Task: estimate the r²SCAN+U result for Ba₂Fe₂AlF₁₁ (space group No. 145).
Answer: ΔEf -3.51 eV atom⁻¹

Task: estimate the DFT-r2SCAN result for Y₃Ir₂Ga₇ (space group No. 65).
Answer: DOS(EF) (with SOC) 0.43 per eV per atom

Task: estimate the DFT-r2SCAN result for La₂Ni₃CuP₄ (space group No. 115).
Answer: ρλ along the worst axis 38.1 ×10⁻¹⁶ Ω m²

In the lab, AgVOF4 (P21/c) shows a highest zone-centre phonon of 1008 cm⁻¹ (powder, 295 K, Raman).
Q: What does DFT-r2SCAN give for AgVOF₄ (space group No. 14) (remark: without LO-TO splitting)?
A: The highest phonon wavenumber at q = 0 (without LO–TO splitting) is 997 cm⁻¹.

Task: estimate the MACE-MPA-0 (machine-learned potential) result for Mg2ScBiO6 (space group R3).
Answer: K0 142 GPa

Q: What does DFT-r2SCAN give for SrZnSi (101̄2) (space group No. 194) (top layer ZnSi, then 2 Sr)?
A: The directionally averaged tensile surface stress is 0.2 N/m.

Task: estimate the r²SCAN with HSE06 band edges result for Li on Hg's site in AgHg2GaS4 (space group I-42m) (in the growth that favours it most).
Answer: defect formation energy of the +1 charge state for EF at the valence band edge 0.73 eV, defect formation energy of the 0 charge state for EF at the valence band edge 0.77 eV and defect formation energy of the -1 charge state for EF at the valence band edge 0.93 eV

Q: What does HSE06+SOC give for LaP₂ (space group No. 9)?
A: The σ/τ in the direction of maximum conductivity at zero doping and T = 600 K is 0.00023 ×10¹⁸ per Ω m s, the σ/τ in the direction of maximum conductivity at zero doping and T = 900 K is 0.012 ×10¹⁸ per Ω m s, the σ/τ (no doping, second principal direction, T = 600 K) is 0.00019 ×10¹⁸ per Ω m s, the σ/τ (no doping, second principal direction, T = 900 K) is 0.011 ×10¹⁸ per Ω m s, the σ3/τ (undoped, 600 K) is 0.00012 ×10¹⁸ per Ω m s and the σ3/τ (undoped, 900 K) is 0.0067 ×10¹⁸ per Ω m s.

Task: estimate the r²SCAN+rVV10 with HSE06 band edges result for RuSe₂ (100) covered by SrF₂ (110).
Answer: valence band offset Ev(film) − Ev(substrate) -4.02 eV and conduction band offset Ec(film) − Ec(substrate) 3.83 eV

Task: estimate the DFT-r2SCAN result for HfCoNiSn (space group No. 216).
Answer: ε1 at 633 nm 5.6 and Im(ε) at 633 nm 12

Q: What does PET-OMAD-S (machine-learned potential) give for Mg₂SiGeAs₄ (space group No. 82)?
A: The average volume per atom is 24.0 Å³ per atom.

Q: What does HSE06+SOC give for n-type carriers in CsAgCl₃ (space group No. 139)?
A: The maximum PF/τ at room temperature is 1.1 ×10¹⁰ W/(m K² s), the maximum PF/τ at 600 K is 2.0 ×10¹⁰ W/(m K² s) and the maximum PF/τ at 900 K is 2.1 ×10¹⁰ W/(m K² s).

Experiment gives Cd2ZnSe3 (alloy, P63mc) a band gap of 1.99 eV (295 K, photoluminescence).
Q: What does DFT-HSE06 give for Cd₂ZnSe₃ (space group No. 44)?
A: The theoretical E_gap is 1.67 eV.

Q: What does DFT-r2SCAN give for V₂Te₃ (space group No. 2)?
A: The elastic constant C44 is 30.2 GPa, the elastic constant C55 is 26.4 GPa, the elastic constant C66 is 37.9 GPa, the elastic constant C15 is 6.4 GPa and the elastic constant C16 is -6.2 GPa.

Experiment gives BaSnO3 (Pm-3m) a thermal conductivity of 13.2 W/(m K) (single crystal, 300 K, 3-omega).
Task: estimate the Boltzmann equation in PET-MAD, on a structure that the potential relaxed and DFT didn't result for perovskite BaSnO₃ (temperature: 300).
Answer: MLIP-BTE fraction of phonon thermal conductivity arising from intermode tunneling at room temperature 3.21 %, 4ph share of the total scattering rate of heat-carrying phonons at room temperature (phonon BTE with an ML potential) 10.3 %, phonon mean free path at which the normalized cumulative κL reaches 0.5 (BTE with an MLFF, T = 300 K) 12.2 nm, κ_lat (a axis, 300 K, MLIP-BTE) 8.90 W/(m·K), lattice contribution to the thermal conductivity along b at room temperature (Boltzmann transport, ML interatomic potential) 8.90 W/(m·K) and c-axis lattice thermal conductivity at room temperature from the Boltzmann transport equation with a machine-learned potential 8.90 W/(m·K)

Task: estimate the rVV10 result for WMo₃SSe₇ (space group No. 156).
Answer: lowest zone-center optical phonon frequency (negative if imaginary) 16.17 cm⁻¹